Calculated properties

Sr(OH)2·H2O (Pc, No. 7); r2SCAN+rVV10, harmonic, at constant volume; harmonic vibrational heat capacity at 298 K calculated with r2SCAN 110.4 J/(mol K)
Nb3SnH2 (P42/mmc), element: H; a learned potential, harmonic, on a structure that the potential relaxed and DFT didn't; ω_upper/ω_lower of the lowest phonon gap (MLIP, 1 if none) 3.77; zero-point energy from a machine-learned potential 102.2 meV/atom; S_vib (298 K, MLIP) 130.8 J/(mol K); hydrogen phonon band centre from a machine-learned interatomic potential 1310 cm-1; √⟨u²⟩ per Cartesian direction for H at T = 298 K (machine-learned force field) 0.125 Å
wurtzite InN (P63mc, No. 186), at 1.5 GPa; PET-OMAD-S (machine-learned potential); third-law entropy at 298.15 K 46.52 J/(mol K) [observed: InN (hexagonal, P63mc) at ambient pressure: standard entropy = 43.5 J/(mol K) (298 K)]
Be2SeS (P-4m2, No. 115); PET-OMAD-S (machine-learned potential); directionally averaged linear coefficient of thermal expansion (CTE) at 300 K 6.765 10⁻⁶/K; average Grüneisen parameter at 300 K 0.834; heat capacity Cp at 300 K 76.44 J/(mol K); third-law entropy at 298.15 K 74.56 J/(mol K)
GaCu2S2Br (I-4m2, No. 119); r2SCAN+rVV10, quasi-harmonic to first order, at constant pressure; constant-pressure heat capacity Cp at 300 K computed with the r2SCAN functional 139.2 J/(mol K)
Ho2MoSi2 (P4/mbm); a learned potential, quasi-harmonic to first order, at constant pressure, on a structure that the potential relaxed and DFT didn't; MLIP-predicted specific heat at constant pressure at 300 K 115.5 J/(mol K)
LiMgGa4 (P-6m2); PET-OMAD, quasi-harmonic to first order, at constant pressure (on a structure that the potential relaxed and DFT didn't); MLIP-predicted specific heat at constant pressure at 300 K 148.8 J/(mol K)
BiY4As3 (Pm-3m, No. 221); DFT-PBEsol; heat capacity Cp at 300 K 194.40 J/(mol K); third-law entropy at 298.15 K 293.76 J/(mol K)
InI (Cmcm, No. 63), at 4 GPa; PET-OMAD-S (machine-learned potential); lowest zone-centre optic mode frequency (negative when imaginary) 34.60 cm-1; directionally averaged linear coefficient of thermal expansion (CTE) at 300 K 19.48 10⁻⁶/K; average Grüneisen parameter at 300 K 1.788; heat capacity Cp at 300 K 50.82 J/(mol K); third-law entropy at 298.15 K 104.62 J/(mol K) [observed: InI (Cmcm) at ambient pressure: linear thermal expansion coefficient = 36 10⁻⁶/K (along b, 298 to 498 K, X-ray diffraction), heat capacity = 51.9 J/(mol K) (298 K), standard entropy = 124 J/(mol K)]
Pb2AuPd (P-3m1, No. 164); PET-OMAD, harmonic, on a structure that the potential relaxed and DFT didn't; ω_upper/ω_lower of the lowest phonon gap (MLIP, 1 if none) 1.12; zero-point energy from a machine-learned potential 15.2 meV/atom; S_vib (298 K, MLIP) 205.2 J/(mol K)
AlIrRuTi (F-43m, No. 216); DFT-PBEsol; lowest zone-centre optic mode frequency (negative when imaginary) 215.7 cm-1; directionally averaged linear coefficient of thermal expansion (CTE) at 300 K 6.392 10⁻⁶/K; average Grüneisen parameter at 300 K 1.766; heat capacity Cp at 300 K 89.96 J/(mol K); third-law entropy at 298.15 K 101.24 J/(mol K)
rhombohedral GaLaO3 (R-3c, No. 167), temperature: 300; PET-MAD, anharmonic (SCPH), at 300 K, on a structure that the potential relaxed and DFT didn't; SCPH atomic volume at 300 K using a machine learning interatomic potential 11.90 Å3/atom; lattice vibrational entropy at T = 300 K (SCPH, ML force field) 112.5 J/(mol K) [observed: volume = 11.91 Å³/atom (diffraction)]
CsNb2O5H (I41md); a learned potential, harmonic, at constant volume, on a structure that the potential relaxed and DFT didn't; constant-volume heat capacity CV at 298 K (MLIP, harmonic approximation) 161.1 J/(mol K)
antifluorite Be2C; PBEsol, quasi-harmonic to first order, at constant pressure, with the electrons' part, if any; heat capacity at constant pressure at 300 K by PBEsol 39.0 J/(mol K) [observed: heat capacity = 41.97 J/(mol K) (CaF2 type)]
Sc4Se3S (Pm-3m); DFT-PBEsol; directionally averaged linear coefficient of thermal expansion (CTE) at 300 K 14.85 10⁻⁶/K; average Grüneisen parameter at 300 K 2.059; heat capacity Cp at 300 K 195.12 J/(mol K); third-law entropy at 298.15 K 263.36 J/(mol K)
A15 SnV3; PET-OMAD-S (machine-learned potential); lowest zone-centre optic mode frequency (negative when imaginary) 91.42 cm-1; directionally averaged linear coefficient of thermal expansion (CTE) at 300 K 10.11 10⁻⁶/K; average Grüneisen parameter at 300 K 1.899; heat capacity Cp at 300 K 94.16 J/(mol K); third-law entropy at 298.15 K 118.00 J/(mol K) [observed: standard entropy = 124.7 J/(mol K) (cubic, 298 K)]